Calculated properties

Compound, Symmetry, System, measured, Theory, Remark, Result
PbZn2SiAs4, I-4, -, -, "strained cells' levels (r2SCAN, without spin-orbit coupling)", -, electron DP constant 3.8 eV
Lu2Si2O7, C2/m, -, "linear thermal expansion coefficient 5.4 10⁻⁶/K (polycrystal, 295 to 1523 K, dilatometry up to 1250 °C)", GGA-PBEsol, -, PBEsol orientation-averaged coefficient of linear thermal expansion α at room temperature in the full quasiharmonic approximation 2.0 ppm/K; proportion of the positive thermal expansion contribution cancelled by negative-Grüneisen phonons at room temperature in PBEsol 40 %
Ba2NbMoO6, I41/amd, "double counting: following, bands: pbesol, kelvin: 600", -, PBEsol+DMFT at 600 K, -, magnetic-ion share of the DMFT DOS at the gap edge where that share is smaller (0 if gapless or if a wide band sets the gap) 27 %
TlRbGeO2S, P-1, -, -, r²SCAN, -, effective mass of holes at 7° to the a-axis 0.24 m_e; hole mass 7° off the (010) normal 6.4 m_e; m* of holes at 8° from the normal to (001) 35 m_e
BiPbKSe3, P21/m, -, -, r2SCAN+rVV10 shifted to the HSE06 gap, -, calculated onset energy in excess of the band gap E_g 0.36 eV; absorption threshold for vertical transitions at α = 10 μm⁻¹ 2.26 eV; direct optical absorption coefficient α at λ = 589 nm 3.4 per μm; theoretical maximum power conversion efficiency of a 0.5 μm thick solar cell from direct absorption 20.3 %
W2VTa3, P4/mmm, -, -, r²SCAN, -, PDOS(E_F) of tantalum 5d orbitals per eV per atom of Ta 0.71; PDOS(E_F) of vanadium 3d orbitals per eV per atom of V 1.28; PDOS(E_F) of tungsten 5d orbitals per eV per atom of W 0.68
Al2CaBr8, C2/c, -, -, r2SCAN+rVV10, -, energy above the ground-state hull 0.0 meV/atom; atomisation energy per atom 3.50 eV/atom; mass per unit volume 3.43 g/cm³
Fe3Rh2Ir3, Pmmm, -, -, r²SCAN, -, ⟨q_Bader⟩(Fe) 0.73 e; ⟨q_Bader⟩(Rh) -0.30 e; ⟨q_Bader⟩(Ir) -0.53 e
BPS4, I222, -, -, r2SCAN+rVV10 and r2SCAN, -, elastic modulus c44 11.1 GPa; elastic modulus c55 7.1 GPa; elastic modulus c66 0.9 GPa
LiThNS, P4/nmm, -, -, r²SCAN, -, energy above the ground-state hull 34 meV/atom; atomisation energy per atom 5.77 eV/atom; mass per unit volume 6.71 g/cm³; SOC-corrected formation energy -1.950 eV/atom
Cu4Pt3Ni, Immm, -, -, r²SCAN, -, shear modulus G 68.8 GPa; Young's modulus 185 GPa; ν 0.35; mass per unit volume 14.4 g/cm³; bulk modulus of elasticity 199 GPa; elastic anisotropy (universal index) 1.0
Ga3Ge, P63/mmc, -, -, r²SCAN, -, "hyperbolic spectral bandwidth Δ(ħω) 0.00 eV; mean ε2 over 800–2500 nm (interband only, no Drude term) 98"
ordered Ba1.5Ca0.5SnO3, P-3m1, n-type conduction, -, HSE06+SOC, -, maximum power factor per unit relaxation time (PF/τ) at room temperature 13 ×10¹⁰ W/(m K² s); maximum power factor per unit relaxation time (PF/τ) at 600 K 40 ×10¹⁰ W/(m K² s); maximum power factor per unit relaxation time (PF/τ) at 900 K 63 ×10¹⁰ W/(m K² s)
Sn2PbBaCl8, P-1, -, -, r2SCAN+rVV10, -, E_f -1.66 eV/atom
MnZr5Sb3, P63/mcm, "Ti(Zr) (8-fold site), 1-in-20 replacement", -, PBEsol+DMFT, -, largest persistent d-electron local moment in the paramagnet 3.072 μ_B; maximum short-time (τ = 0) d-shell moment 3.352 μ_B
Ac2MgSiN4, P3121, -, -, HSE06, -, calculated minimum direct energy gap 3.11 eV; calculated E_gap with SO coupling 3.04 eV
TiPbRbCl6, P1, -, -, r2SCAN+U+rVV10, -, T_CW -0.26 K
Co2Si (001) on Bi2MgO6 (101), -, -, -, r2SCAN+rVV10, -, shortest interatomic distance across the interface 1.65 Å; interface dipole barrier -1.59 eV
Ba3ScAs3, P21/c, -, -, r2SCAN+rVV10, -, 5p orbital population per Ba atom (occupied states) 6.0; occupied Ba 5p band centre relative to the VBM -12.93 eV; 3d orbital population per Sc atom (occupied states) 1.8; 4s orbital population per As atom (occupied states) 1.7; occupied As 4s band centre relative to the VBM -8.90 eV; 4p orbital population per As atom (occupied states) 4.7
La3CoNi, C2/m, -, -, r²SCAN, -, volume per atom 25.6 Å^3/atom
RuCoSrGe2, I-4m2, -, -, PET-OMat-S (machine-learned potential), -, volume per atom 18.9 Å^3/atom
GeSe/MoSi2N4 vdW heterojunction, -, -, -, r2SCAN+rVV10 with HSE06 band edges, this method failed a lab check: barrier for holes, valence-band edge of the bottom layer above that of the top layer -1.04 eV
Ga2InTlBr8, I-4m2, -, -, r2SCAN+rVV10, -, VB1–VB2 splitting 0.67 eV
Rh2BaAsP, I4mm, -, -, LDA, -, volume per atom 19.6 Å^3/atom